Computed values

According to DFT-r2SCAN, ZrRu2Sn in Fm-3m (-1% biaxial strain in the (001) plane) has an average volume per atom of 16 A^3/atom.

At the r2SCAN with HSE06 band edges level, F vacancy in BaSiF6 in R-3m shows a PL FWHM (300 K, hole capture, initial charge 0) of 1.06 eV.

According to r2SCAN+U, EuCdPb in P63mc has a mean local plus induced spin moment per Eu atom of 7.01 μ_B.

According to DFT-r2SCAN, FeMo3S4 (100) in P-1 (Fe termination above S) has an E_surf of 0.4 J/m^2.

At the DFT-r2SCAN level, a self-trapped hole polaron in K4Er3ScO8 in R-3m shows an E_trap of 0.57 eV, a level energy relative to the VBM (E − E_VBM) of 1.70 eV and a lattice deformation energy of 1.13 eV.

According to DFT-r2SCAN, ScNiRuIn in F-43m has an unscreened free-carrier plasma energy ħω_p of 3.03 eV, an energy of the lowest plasmon mode of 13.61 eV, a solar absorptance αs (opaque) of 44 %, a visible light transmittance of a 10 nm film of 29 % and an average interband dielectric loss factor ε″ over the 800–2500 nm band of 44.

According to r2SCAN+rVV10 with HSE06 band edges, R-3m KLaO2(10-14) on F-43m ZnS(110), fit 2 has a valence band lineup (KLaO2 measured from ZnS) of -0.652 eV and a conduction band lineup (KLaO2 measured from ZnS) of 1.07 eV.

At the r2SCAN+rVV10 level, NpP2S6 in P42/m shows an electron effective mass mn* (density of states) of 5.9 m_e, a conduction band effective density of states Nc at 300 K of 3.6e+20 cm^-3, an energy separation to the next conduction band of the same spin of 0.06 eV, a valence-band hole effective mass of 3.1 m_e, a hole density-of-states effective mass of 3.0 m_e and a Nv at 300 K of 1.3e+20 cm^-3.

At the DFT-HSE06 level, F on Te's site in MgCd2Te3 in Cc (site 4a at 0.38 0.42 0.13) shows a trap level Et − Ev (1−/1+) of 1.59 eV and a trap depth Ec − Et (1−/1+) of 0.56 eV.

According to r2SCAN+rVV10, Zr-terminated orthorhombic perovskite-type SrZrO3(010) covered by Cr(110) (remark: this method failed a lab check: a work of adhesion's change between two substrates) has an ideal work of separation of 1.70 J/m^2, a Wad (capped at 2γ_metal) of 1.70 J/m^2 and a contact angle (CA) of 117 °.

At the DFT-r2SCAN level, Ag3In3SnS8 in R-3m shows an average net Bader charge per Ag atom of 0.54 e, an average net Bader charge per In atom of 1.42 e, an average net Bader charge per Sn atom of 1.70 e and an average net Bader charge per S atom of -0.94 e.

According to DFT-r2SCAN, YMo2SbO9 in C2/c has a frequency of the most intense IR-active phonon of 897 cm^-1, an integrated IR intensity (strongest peak) of 1745 km/mol, an IR intensity summed over all modes of 11439 km/mol and a maximum polar-mode LO frequency ωLO of 996 cm^-1.

At the DFT-HSE06 level, Ir in place of Ti at the interface of C49-TiSi2(131) on Si(111) (1.3×10¹⁴ per cm²) (remark: another sort of site lies lower; an idealized interface; the same calculation in r2SCAN failed its lab check) shows an E_interface − E_bulk(C49-TiSi2) of the dopant of -2.44 eV and an electron barrier change due to interface doping, ΦBn(doped) − ΦBn(clean) of -0.14 eV.

At the r2SCAN+rVV10 level, Ag2SnTe3 in Cmc21 shows a vibrational Helmholtz energy A_vib at 50 K of 16 meV per atom, a vibrational Helmholtz energy A_vib at 100 K of 6 meV per atom, a vibrational Helmholtz energy A_vib at 200 K of -27 meV per atom, a vibrational Helmholtz energy A_vib at 298 K of -73 meV per atom, a vibrational Helmholtz energy A_vib at 600 K of -256 meV per atom and a vibrational Helmholtz energy A_vib at 1000 K of -560 meV per atom.

At the DFT-r2SCAN level, Al6Ge5 (0001) in R-3c (Ge termination above 3 Al, from the bulk band edges) shows a surface ionisation energy of 5.1 eV.

According to DFT-r2SCAN, Ba4OF6 in P42/nmc has an E_f of -3.9 eV atom⁻¹.

At the DFT-r2SCAN level, Rb2ScSi4O10F in P2_1/m shows a rubidium 4p occupation number per atom of 6.0, a VBM-referenced center of mass of the occupied Rb 4p partial DOS of -8.05 eV, a scandium 3d occupation number per atom of 1.1, a VBM-referenced center of mass of the occupied Sc 3d partial DOS of -2.48 eV, a silicon 3p occupation number per atom of 0.9 and a VBM-referenced center of mass of the occupied Si 3p partial DOS of -4.47 eV.

At the r2SCAN+rVV10 level, AgNbTe2 in Cm shows an average interband dielectric loss factor ε″ over the 800–2500 nm band of 10.

According to DFT-HSE06, Cs2S2O8 in P21/c has a high-frequency dielectric constant ε∞ of 2.30, a refractive index of 1.52, a Δn of 0.079, an electronic zero-frequency reflectivity R(0) of 0.042 and an electronic polarizability of 15.9 Å³ per formula unit.

At the r2SCAN+rVV10 level, β-YF3-type YF3(010) covered by Rh(001) shows a metal–substrate distance of 2.29 angstrom.

At the DFT-r2SCAN level, Nb2MoFe in P4/mmm shows an average volume per atom of 16 A^3/atom.

According to DFT-r2SCAN, Ti4V3Mo4 in C2/m has a rigidity modulus of 58.5 GPa, a tensile modulus of 156 GPa, a Poisson's coefficient ν of 0.34, a density ρ of 7.15 g/cm³, a bulk modulus B of 158 GPa and a universal anisotropy factor AU of 0.53.

At the DFT-r2SCAN level, Co3MnN4 in I-42m shows a K0 of 157 GPa.

At the DFT-r2SCAN level, Hf2MnCo in P4/mmm shows an E_f of -0.2 eV atom⁻¹.

At the r2SCAN with HSE06 band edges level, interstitial H in Pb2ZrTiO6 in P4mm shows an E_ZPL (hole capture, initial charge 0) of 2.85 eV, an E_rel (h⁺ capture at q = 0) of 0.80 eV, a ⟨ħω⟩ (h⁺ capture, initial q = 0) of 83 meV, a lower-bound Huang-Rhys factor for capture of a hole by the defect with charge 0 of 9.6, a classical nonradiative hole-trapping barrier (defect charge 0 before capture) of 1.32 eV and a photoluminescence peak energy for radiative recombination of a valence-band hole with the defect in charge state 0 of 2.05 eV.

According to rigid-ion Morse (force field), rutile SnO2 in P4_2/mnm (-1% uniaxial strain along [001]) has an average volume per atom of 12 A^3/atom. Experiment gives unstrained SnO2 (P42/mnm) a volume of 11.92 Å³/atom (diffraction).

According to DFT-r2SCAN, CaBi7V8O32 in P1 (no spin) has an E_f of -2.2 eV atom⁻¹.

According to DFT-r2SCAN, monoclinic TbO(OH) (remark: 4f levels left out) has an E_above_hull of 0.0 meV per atom and a density ρ of 7.11 g/cm³. In the lab, it shows a density of 6980 kg/m³ (monoclinic).

At the DFT-r2SCAN level, BaCaAu2Ga2 in P-3m1 shows a plasma energy ħω_p of 4.39 eV, a vF,rms of 5.05 ×10⁵ m/s, a ρλ of 15.2 ×10⁻¹⁶ Ω m², a smallest principal plasma frequency of 1.44 eV, a ħω_p (max) of 5.28 eV and a ρ0λ along the best axis of 10.7 ×10⁻¹⁶ Ω m².

At the DFT-r2SCAN level, La2PtCuGe4 in Amm2 shows a real part ε1 of the complex permittivity for 633 nm light of 0.70 and an optical dielectric constant (imaginary part, 633 nm) of 19.

According to DFT-r2SCAN, CsLuP2O7 in P2_1/c has an E_above_hull of 0.0 meV per atom, an energy of cohesion of 5.79 eV atom⁻¹ and a density ρ of 4.45 g/cm³.

According to DFT-HSE06, a beryllium–boron defect pair (BeC–BC) in cubic diamond (C) has a total magnetic moment in charge state 0 of 1 μ_B, a total magnetic moment in charge state -1 of 0 μ_B and a total magnetic moment in charge state -2 of 1 μ_B.